{"compound": "cubic BaF2", "space_group": "Fm-3m", "method": "HSE06", "calculated lowest direct bandgap [eV]": 8.95, "measured": "smallest direct gap = 11.0 eV (far-UV reflectance)"}
{"compound": "Au1 Ge1 Y1", "space_group": "#186", "method": "r²SCAN, from the Fermi surface", "average unscreened plasma frequency [eV]": 1.20}
{"compound": "BaRh2H7", "space_group": "Cmmm", "method": "r²SCAN", "atomic volume [Å3/atom]": 9.4}
{"compound": "Cl6 Tl2 W1", "space_group": "#139", "method": "r²SCAN+rVV10", "calculated band-gap energy [eV]": 0.09}
{"compound": "Ga1 In1 Sr1", "space_group": "#62", "method": "r²SCAN", "atomic volume [Å3/atom]": 26.7}
{"compound": "Be3 Ni2 Ti1", "space_group": "#191", "system": "without spin polarization", "method": "r²SCAN", "shear modulus [GPa]": 90, "tensile modulus [GPa]": 230}
{"compound": "B2 YCu", "method": "PBE", "density [g/cc]": 6.00, "decomposition energy (negative if stable) [meV per atom]": 19, "cohesive energy per atom [eV per atom]": 4.11, "N(EF) [per eV per atom]": 0.57}
{"compound": "Ir1 Na2 O4", "space_group": "#15", "method": "HSE06", "HSE06 band gap [eV]": 2.01}
{"compound": "O-bridged dimer H3CO-Si-O-Si-Br (ε = +1.5%)", "method": "VASP (PBE, half hole)", "O(1s) core-electron binding energy shift [eV]": -0.36, "Si 2p binding energy shift of the right atom [eV]": 1.52}
{"compound": "potassium iodide", "space_group": "#225", "method": "HSE06", "calculated band-gap energy [eV]": 5.03, "measured": "band gap = 6.2 eV (B1 (NaCl-type))"}
{"compound": "vanadium metal", "space_group": "#229", "method": "PET-OMAD-S (machine-learned potential)", "C11 [GPa]": 214.2, "C12 [GPa]": 136.2, "C44 [GPa]": -5.29, "measured": "C11 = 229 GPa (bcc), C12 = 119 GPa (bcc), C44 = 42.5 GPa (single crystal, 293 K, ultrasonic)"}
{"compound": "Fe1 Nb1 P1", "space_group": "#62", "method": "r²SCAN", "shear modulus [GPa]": 150.3, "tensile modulus [GPa]": 379}
{"compound": "N3 Ta1 Ti2", "space_group": "#164", "method": "r²SCAN", "net spin moment [μ_B/atom]": 0.00}
{"compound": "cesium hexafluorostannate(IV)", "space_group": "#164", "method": "r²SCAN", "E_f [eV per atom]": -3.02}
{"compound": "C15 NaPt2", "space_group": "Fd-3m", "method": "r²SCAN", "net spin moment [μ_B/atom]": 0.00}
{"compound": "Na2 Nb3 O9 Rb1", "space_group": "#26", "method": "r²SCAN", "high-frequency dielectric constant": 4.85}
{"compound": "BaCa3Se4", "space_group": "P-3m1", "method": "PBE", "E_f [eV per atom]": -2.01}
{"compound": "Mn3IrSi", "space_group": "P213", "method": "PBE", "E_f [eV per atom]": -0.28}
{"compound": "Al1 In1 N3 Sc1", "space_group": "#156", "system": "uniaxial strain ε = +1% along [0001]", "method": "PBEsol", "lowest Γ-point phonon frequency excluding acoustic modes (imaginary reported as negative) [1/cm]": 126.8}
{"compound": "rock-salt lithium iodide", "method": "PBE", "Poisson's ratio (Hill)": 0.241, "polycrystalline longitudinal sound velocity [km s⁻¹]": 2.991, "speed of sound (shear waves, polycrystal) [km s⁻¹]": 1.748, "Debye temperature derived from elastic moduli [K]": 191.8, "measured": "Poisson's ratio = 0.264 (single crystal, 300 K), longitudinal speed of sound = 2.844 km/s (NaCl structure, polycrystal, derived from elastic constants and density, VRH average), transverse speed of sound = 1.608 km/s (isotropic speed), Debye temperature = 200.5 K (calorimetric, low-temperature heat capacity)"}
{"compound": "B2 cobalt monoaluminide", "system": "P = 12 GPa", "method": "r²SCAN", "calculated band-gap energy [eV]": 0.00, "measured": "CoAl (Pm-3m) at ambient pressure: band gap = 0 eV (metallic, no gap)"}
{"compound": "AgHgBr3", "space_group": "Cc", "method": "r²SCAN+rVV10", "E_f [eV per atom]": -0.46}
{"compound": "K1 Se1 Tl1", "space_group": "#62", "method": "r²SCAN", "E_f [eV per atom]": -0.87}
{"compound": "Al5 Ga1 N6", "space_group": "#156", "system": "C_N center (site 5 of 6), 1 out of 24", "method": "PBE+D4", "remark": "doubtful: it includes the strain energy of another functional's geometry", "ΔE_sub [eV]": 3.87}